Computed values

We ran r2SCAN+rVV10 on Hg₃(SO₄)₂(OH)₂·H₂O (No. 15) and found that its volume per atom is 11.2 Å^3/atom. When Hg3(SO4)2(OH)2·H2O (C2/c) is measured, the volume is 11.41 Å³/atom (diffraction).
When intermetallic BaMgHg₂Al₂ (No. 164) is calculated with LDA, the volume per atom is 23.6 Å^3/atom.
When Ba2PbWO6 (C2/m) is calculated with LDA, the volume per atom is 15.6 Å^3/atom.
We ran r2SCAN on tantalum boride (Ta₂B) (No. 140) (biaxially strained by +3% in the (001) plane) and found that its volume per atom is 14.2 Å^3/atom. In the lab, unstrained Ta2B (I4/mcm) shows a volume of 13.56 Å³/atom (diffraction).
We ran PBEsol on intermetallic SrRhGa (No. 129) (biaxially strained by +1.5% in the (001) plane) and found that its volume per atom is 23.5 Å^3/atom.
We ran PBEsol on delta′-NbN (P63/mmc) (at 10 GPa) and found that its volume per atom is 10.1 Å^3/atom. Measurements on NbN (P63/mmc) at ambient pressure find a volume of 10.55 Å³/atom (diffraction).
When intermetallic Sc₆Pd₅Ga (No. 65) is calculated with r2SCAN, the volume per atom is 18.0 Å^3/atom.
When tantalum molybdenum silicide (Ta₂MoSi₆) (No. 21) is calculated with PET-OMat-S (machine-learned potential), the volume per atom is 14.3 Å^3/atom.
When KGeH₃ (No. 160) is calculated with PBEsol, the volume per atom is 15.8 Å^3/atom.
When intermetallic Zr₂Pt₃ (No. 63) is calculated with SOGGA, the volume per atom is 17.3 Å^3/atom.
We ran r2SCAN on intermetallic Pd₅SnPb (No. 123) (-0.5% [001] uniaxial strain) and found that its volume per atom is 17.9 Å^3/atom.
We ran r2SCAN+U on sodium calcium manganese oxide (NaCa₃Mn₈O₁₆) (No. 6) and found that its volume per atom is 10.7 Å^3/atom.